Computed values

Formula, Symmetry, System, Method, Remark, Result, experimental value
AlB2-type VB2, P6/mmm, -, DFT (LDA), -, density of electronic states g(E) within roughly 0.2 eV on either side of the Fermi level 0.394 states/eV per atom; mean Fermi speed 5.045 10⁵ m/s, -
Au3 Ge1, #225, at 5 gigapascals, DFT-PBEsol, -, density of electronic states g(E) within roughly 0.2 eV on either side of the Fermi level 0.175 states/eV per atom; mean Fermi speed 12.13 10⁵ m/s, -
Ti2AlC MAX phase, -, ε_biax = +3% in the (0001) plane, DFT-r2SCAN, -, density of electronic states g(E) within roughly 0.2 eV on either side of the Fermi level 0.321 states/eV per atom; strain-induced change in total energy 26.52 meV/atom; direction-averaged in-plane stress σ_ip (positive for tension) 9.711 GPa, -
In, I4/mmm, "+1.5% biaxial strain in the (110) plane, other dimensions held", DFT-PBEsol, -, "density of electronic states g(E) within roughly 0.2 eV on either side of the Fermi level 0.452 states/eV per atom; mean Fermi speed 14.84 10⁵ m/s; isotropically averaged Drude plasma energy 10.40 eV; product of resistivity and electron mean free path, averaged over directions 7.260 10⁻¹⁶ Ω m²; direction-averaged in-plane stress σ_ip (positive for tension) 1.385 GPa", unstrained In (I4/mmm): plasma energy 10.9 eV (unrestricted Drude plus two-Lorentz fit)
titanium tin carbide MAX phase, -, -, DFT-r2SCAN, -, density of electronic states g(E) within roughly 0.2 eV on either side of the Fermi level 0.425 states/eV per atom, -
Mn3 Sn1, #194, "(0001) surface, 6.5 Å thick film", DFT-PBE, doubtful, density of electronic states g(E) within roughly 0.2 eV on either side of the Fermi level 1.223 states/eV per atom, -
palladium, -, -, vdW-DF2, -, density of electronic states g(E) within roughly 0.2 eV on either side of the Fermi level 2.451 states/eV per atom; mean Fermi speed 2.390 10⁵ m/s; isotropic shear modulus μ (Hill approximation) 22.31 GPa; Young's modulus (Voigt–Reuss–Hill average) 62.55 GPa; C11 118.3 GPa; C12 100.8 GPa, "shear modulus 44.1 GPa (polycrystal, 293 K), Young's modulus 123 GPa (polycrystal, conventional grain size), C11 221 GPa (fcc, single crystal), C12 176.04 GPa (fcc, single crystal, 300 K, adiabatic)"
Al2 Si2 Sr1, #164, -, DFT-r2SCAN, -, density of electronic states g(E) within roughly 0.2 eV on either side of the Fermi level 0.090 states/eV per atom, -
B1 cadmium(II) oxide, -, at 4 gigapascals, DFT-PBE, doubtful, density of electronic states g(E) within roughly 0.2 eV on either side of the Fermi level 0.041 states/eV per atom, -
fluorite-type titanium dihydride, -, ε_biax = -1.5% in the (001) plane, DFT-r2SCAN, -, "density of electronic states g(E) within roughly 0.2 eV on either side of the Fermi level 0.439 states/eV per atom; mean Fermi speed 2.236 10⁵ m/s; isotropically averaged Drude plasma energy 3.069 eV; ħω_p,ab 3.096 eV; c-axis Drude plasma frequency 3.013 eV; product of resistivity and electron mean free path, averaged over directions 13.86 10⁻¹⁶ Ω m²", -
α-titanium, -, at 5 gigapascals, SCAN, -, density of electronic states g(E) within roughly 0.2 eV on either side of the Fermi level 0.882 states/eV per atom; mean Fermi speed 3.080 10⁵ m/s, -
Au, Fm-3m, -, DFT-r2SCAN, -, density of electronic states g(E) within roughly 0.2 eV on either side of the Fermi level 0.272 states/eV per atom; mean Fermi speed 14.25 10⁵ m/s, -
β-LiAl, Fd-3m, -, RPBE+SOC, -, density of electronic states g(E) within roughly 0.2 eV on either side of the Fermi level 0.170 states/eV per atom; mean Fermi speed 5.419 10⁵ m/s, -
hcp Mg, P63/mmc, -, WC, -, density of electronic states g(E) within roughly 0.2 eV on either side of the Fermi level 0.375 states/eV per atom; mean Fermi speed 10.36 10⁵ m/s, -
IrPtNi2Si4, Pm, -, WC, -, density of electronic states g(E) within roughly 0.2 eV on either side of the Fermi level 0.275 states/eV per atom, -
Nb2VCN2, P-6m2, -, PBEsol+SOC, -, density of electronic states g(E) within roughly 0.2 eV on either side of the Fermi level 0.414 states/eV per atom, -
Ru2 Si1, #189, at the lattice parameters of Pd2Si, SCAN, -, density of electronic states g(E) within roughly 0.2 eV on either side of the Fermi level 0.741 states/eV per atom; spin polarization around the Fermi energy -30.62 %; largest atomic spin magnetic moment 0.772 Bohr magnetons, -
ordered NiGe0.5Si0.5, #11, "(010) surface, 6.8 Å thick film", DFT-PBE, -, density of electronic states g(E) within roughly 0.2 eV on either side of the Fermi level 0.433 states/eV per atom, -
C1 N1 V2, #156, at the lattice parameters of Nb2CN, optB88-vdW, -, density of electronic states g(E) within roughly 0.2 eV on either side of the Fermi level 1.095 states/eV per atom; mean Fermi speed 1.450 10⁵ m/s; spin polarization around the Fermi energy 57.08 %; largest atomic spin magnetic moment 1.737 Bohr magnetons, -
Ir2P, Fm-3m, -, DFT-PBE, -, density of electronic states g(E) within roughly 0.2 eV on either side of the Fermi level 0.306 states/eV per atom; mean Fermi speed 9.747 10⁵ m/s; isotropic shear modulus μ (Hill approximation) 94.58 GPa; Young's modulus (Voigt–Reuss–Hill average) 255.0 GPa; C11 588.4 GPa; C12 125.6 GPa, -
RbAgCuBr4, I-4m2, -, DFT-PBE, -, density of electronic states g(E) within roughly 0.2 eV on either side of the Fermi level 0.191 states/eV per atom, -
Hf1 N4 Ti2 Zr1, #65, -, DFT-PBE, -, density of electronic states g(E) within roughly 0.2 eV on either side of the Fermi level 0.408 states/eV per atom, -
white tin (elemental tin), -, at 8 gigapascals, DFT-PBEsol, -, "density of electronic states g(E) within roughly 0.2 eV on either side of the Fermi level 0.410 states/eV per atom; mean Fermi speed 13.80 10⁵ m/s; isotropically averaged Drude plasma energy 9.717 eV; ħω_p,ab 9.915 eV; c-axis Drude plasma frequency 9.307 eV; product of resistivity and electron mean free path, averaged over directions 7.782 10⁻¹⁶ Ω m²", -
Ag1 Al5, #12, -, PW91, -, density of electronic states g(E) within roughly 0.2 eV on either side of the Fermi level 0.347 states/eV per atom, -
C1 Si1 Ta2, #25, -, DFT-PBE, -, density of electronic states g(E) within roughly 0.2 eV on either side of the Fermi level 0.564 states/eV per atom; mean Fermi speed 3.244 10⁵ m/s, -
nickeline (NiAs), P63/mmc, -2% biaxial strain in the (0001) plane, DFT (LDA), -, density of electronic states g(E) within roughly 0.2 eV on either side of the Fermi level 0.492 states/eV per atom; strain-induced change in total energy 9.021 meV/atom; direction-averaged in-plane stress σ_ip (positive for tension) -5.434 GPa, -
Cu3Au-type NbIr3, -, -, DFT-PBEsol, -, density of electronic states g(E) within roughly 0.2 eV on either side of the Fermi level 0.391 states/eV per atom; mean Fermi speed 6.075 10⁵ m/s; isotropic shear modulus μ (Hill approximation) 223.8 GPa; Young's modulus (Voigt–Reuss–Hill average) 553.2 GPa; C11 574.1 GPa; C12 236.5 GPa, -
CuPt-ordered GaAs0.5Sb0.5, #160, -, PBE+D3(BJ), doubtful, density of electronic states g(E) within roughly 0.2 eV on either side of the Fermi level 0.025 states/eV per atom, -
B2 IrAl, Pm-3m, -1% biaxial strain in the (001) plane, optB86b-vdW, -, "density of electronic states g(E) within roughly 0.2 eV on either side of the Fermi level 0.291 states/eV per atom; isotropically averaged Drude plasma energy 4.440 eV; ħω_p,ab 4.249 eV; c-axis Drude plasma frequency 4.798 eV; product of resistivity and electron mean free path, averaged over directions 19.13 10⁻¹⁶ Ω m²; ρλ figure of merit for basal-plane transport 25.23 10⁻¹⁶ Ω m²", -
Ag1 Ni1 Ru2, #123, -, DFT-r2SCAN, -, density of electronic states g(E) within roughly 0.2 eV on either side of the Fermi level 1.206 states/eV per atom; mean Fermi speed 3.377 10⁵ m/s; isotropic shear modulus μ (Hill approximation) 79.60 GPa; Young's modulus (Voigt–Reuss–Hill average) 214.0 GPa; C11 330.4 GPa; C12 209.8 GPa, -
α-ThSi2-type lanthanum disilicide, -, -, DFT-r2SCAN, -, density of electronic states g(E) within roughly 0.2 eV on either side of the Fermi level 0.475 states/eV per atom, -